Task: estimate the r²SCAN+U result for the indium vanadium fluoride InVF6 (R-3).
Answer: Curie Weiss temperature 0.48 K

Q: What does r²SCAN+rVV10 give for C7H3KN2O6 (C2/c)?
A: The nearest neighbours (C–H) is 1.08 Å, the nearest neighbours (O–N) is 1.22 Å, the nearest neighbours (C–O) is 1.25 Å, the nearest neighbours (C–C) is 1.39 Å and the nearest neighbours (K–O) is 2.61 Å.

Q: What does r2SCAN give for the rubidium beryllium plutonium fluoride RbBe2PuF8 (R32)?
A: The nearest neighbours (Be–F) is 1.47 Å, the nearest neighbours (Pu–F) is 2.30 Å and the nearest neighbours (Rb–F) is 2.95 Å.

Task: estimate the r²SCAN with HSE06 band edges result for Al replacing Si (Al_Si) in benitoite-type BaSnSi3O9 (remark: further charges may be stable).
Answer: zero phonon line (electron capture at charge 0) 3.86 eV, relaxation energy (electron capture at charge 0) 1.34 eV, mean phonon energy (electron capture at charge 0) 63 meV, lower bound on the Huang Rhys factor (electron capture at charge 0) 21.2, classical barrier to nonradiative capture (electron capture at charge 0) 1.18 eV and emission peak if radiative (electron capture at charge 0) 2.52 eV

Task: estimate the r2SCAN result for the silver manganese uranium selenide AgMnUSe4 (Imma).
Answer: site moments (Mn) 4.10 μB and site moments (U) 1.86 μB

Q: What does r2SCAN give for N replacing S (N_S) in 2H-molybdenum disulfide (P6_3/mmc)?
A: The transition level above valence band (0/-1) is 0.12 eV.

Q: What does r2SCAN give for the scandium zinc germanide ScZn2Ge2 (Cmcm) (remark: metallic, and in good metals electrons carry most of the heat)?
A: The bulk over shear modulus is 1.50, the longitudinal sound speed is 5.11 km/s, the transverse sound speed is 3.03 km/s, the mean sound speed is 3.36 km/s, the Debye temperature is 392 K and the minimum lattice thermal conductivity is 0.96 W/(m K).

Q: What does r²SCAN with HSE06's shift give for a-Ta15.9Si9.6Ti3.1Ga2.5O68.9 (remark: a learned potential made the glass)?
A: The calculated Tauc gap is 4.609 eV and the refractive index at 633 nm is 1.914.

Q: What does r2SCAN give for the lutetium copper silicide LuCuSi (P6_3/mmc)?
A: The mean Bader basin volume (Lu) is 14.4 Å³, the mean Bader basin volume (Cu) is 16.2 Å³ and the mean Bader basin volume (Si) is 21.4 Å³.

Q: What does r²SCAN+rVV10 give for Cs3Ga2As3 (P21/m)?
A: The calculated least direct gap is 0.85 eV.

Task: estimate the r²SCAN+rVV10 result for Y2TeSe2 (Immm) (at 300 K).
Answer: cubic forces at classical thermal displacements percent of harmonic 18, four phonon percent of heat carrying phonons scattering 19 and tunnelling percent of conductivity 2

Task: estimate the r²SCAN+rVV10 result for the lanthanum magnesium antimonide La2MgSb2 (P4/mbm).
Answer: states at Fermi level with spin-orbit coupling 0.13 per eV per atom

Q: What does r²SCAN+rVV10 give for the Zr3O(11-23) [R-3c]/NbC(100) [Fm-3m] interface?
A: The work of separation is 3.62 J/m², the shortest distance across is 2.22 Å and the contact potential is 0.12 eV.

Q: What does r2SCAN give for La2CuSiN (P21/m)?
A: The field gradient Vzz (Cu) is 10.2 ×10²¹ V/m², the field gradient's asymmetry (Cu) is 0.49, the quadrupole coupling size (Cu) is 54.3 MHz, the highest NQR line (Cu) is 28.2 MHz, the field gradient Vzz (Si) is -1.70 ×10²¹ V/m² and the field gradient's asymmetry (Si) is 0.93.

Q: What does r2SCAN give for ordered Ba0.5Sr0.5MgSi0.75Ge0.25 (I4mm)?
A: The volume is 27.3 Å³ per atom.

Q: What does r²SCAN with HSE06 band edges give for a native Y interstitial (Y_i) in B-type yttrium oxide?
A: The unpaired electrons (charge +3) is 0.00, the unpaired electrons (charge +2) is 1 and the unpaired electrons (charge +1) is 2.

Task: estimate the r2SCAN result for the Ag-Zn-Al compound Ag12Zn3Al (P4/mmm).
Answer: permittivity at 633 nm (ε1) -15 and permittivity at 633 nm (ε2) 6.2

Q: What does r2SCAN give for the Mn-Ru-Pd-Sn compound MnRuPdSn (I-4m2)?
A: The sizes of spin moments (with spin-orbit coupling, Mn) is 3.98 μB.

Q: What does r²SCAN with HSE06 band edges give for Cr replacing Sc (Cr_Sc) in gold scandium oxide Au3ScO6 (P-1)?
A: The zero phonon line (electron capture at charge +1) is 1.64 eV, the relaxation energy (electron capture at charge +1) is 0.28 eV, the mean phonon energy (electron capture at charge +1) is 66 meV, the lower bound on the Huang Rhys factor (electron capture at charge +1) is 4.3, the classical barrier to nonradiative capture (electron capture at charge +1) is 1.62 eV and the emission peak if radiative (electron capture at charge +1) is 1.35 eV.

Q: What does HSE06 give for the cesium platinum oxide CsPt4O8 (R-3m) (remark: the magnetic order is undecided)?
A: The lead of parallel spins over the best other order is 0.0 meV per magnetic atom.

Q: What does r2SCAN give for crystalline TiWN2 deposited on HfSiO4, interfacial oxygen 2 nm⁻² (remark: a learned potential made the glass)?
A: The work function of the parted electrode is 4.444 eV and the unrelaxed work of separation is 2.120 J/m².

Task: estimate the r2SCAN result for Rb3PO4 (rubidium phosphate) (Pnma) (remark: without LO-TO splitting).
Answer: top optical phonon 1031 cm⁻¹

Q: What does r2SCAN give for BaBi3 (Pm-3m)?
A: The volume is 34.1 Å³ per atom.

Task: estimate the PBE+U result for marokite (CaMn2O4).
Answer: volume 11.4 Å³ per atom
Measurements on it find a volume of 10.84 Å³/atom (280 K, diffraction).

Task: estimate the r2SCAN result for the Ni-Pd-Zn compound NiPd2Zn (I4/mmm).
Answer: interband ε2 (0.5 eV) 32, interband ε2 (0.75 eV) 32, interband ε2 (1 eV) 25, interband ε2 (1.25 eV) 25, interband ε2 (1.5 eV) 28 and interband ε2 (2 eV) 28

Task: estimate the r²SCAN+rVV10 result for amorphous germanium-arsenic-sulfur (26 at.% Ge, 39 at.% As and 35 at.% S) (remark: a learned potential made the glass).
Answer: mean Born charge (As) 0.08 e, mean Born charge (Ge) 2.28 e and mean Born charge (S) -1.81 e

Task: estimate the r2SCAN result for the yttrium manganese copper germanide YMnCuGe2 (I-4m2).
Answer: mean interband ε2 from 800 to 2500 nm 24

Task: estimate the r²SCAN+rVV10 result for the scandium selenide Sc5Se8 (C2/m).
Answer: bulk modulus 49 GPa

Q: What does r2SCAN give for the scandium zirconium arsenide ScZr2As (Cmcm)?
A: The net moment is 0.00 μB per atom.

Q: What does r²SCAN+U give for the bismuth manganese titanium oxide Bi2MnTiO6 (R3) (at T = 300 K)?
A: The frequency below which heat is carried (50%) is 40 cm-1 and the frequency below which heat is carried (90%) is 177 cm-1.

Q: What does r2SCAN give for the indium tin oxide InSnO2 (R-3m)?
A: The interband ε2 (0.5 eV) is 7.4, the interband ε2 (0.75 eV) is 7.6, the interband ε2 (1 eV) is 8.1, the interband ε2 (1.25 eV) is 4.1, the interband ε2 (1.5 eV) is 1.8 and the interband ε2 (2 eV) is 0.98.

Task: estimate the r²SCAN+rVV10 result for C24H26N2O2Si2 (P-1).
Answer: electrons per atom (filled shells, C 2p) 2.9, band centre from the valence band top (filled shells, C 2p) -4.29 eV, electrons per atom (filled shells, O 2p) 4.1 and band centre from the valence band top (filled shells, O 2p) -5.88 eV